| crystal | space group | case | functional | remark | magnetic moment per atom [μ_B/atom] | measured |
|---|---|---|---|---|---|---|
| Tl2CdUS4 | P2/m | - | r2SCAN+rVV10 | - | 0.2 | - |
| Cr5Pb | Cmmm | cell parameters taken from V5Pb | BEEF-vdW | doubtful | 0.5 | - |
| MnCoAs | Pnma | - | r2SCAN | - | 1.0 | - |
| Fe4CoAl5 | P4/mmm | - | WC | doubtful | 0.0 | - |
| Sr2FeZnO6 | Fm-3m | - | r2SCAN+SOC | - | 0.4 | - |
| Y2CuB2 | Cmmm | - | r2SCAN | - | 0.1 | - |
| Y2InB2 | P-6m2 | - | r2SCAN | the magnetic order is undecided | 0.1 | - |
| BaVF6 | P-1 | - | r2SCAN+U | - | 0.1 | - |
| GdNiO3 | Pnma | - | r2SCAN | the magnetic order is undecided | 1.6 | saturation moment per atom = 1.5 μB (powder, in a saturating field, 2 K, magnetization to 14 T) |
| Mn2Co3Ir | P-3m1 | - | r2SCAN | - | 2.3 | - |
| TiMn2Si | Fm-3m | - | r2SCAN | doubtful | 0.5 | - |
| Sc2TiSnO6 | P-3 | - | r2SCAN+rVV10 | - | 0.0 | - |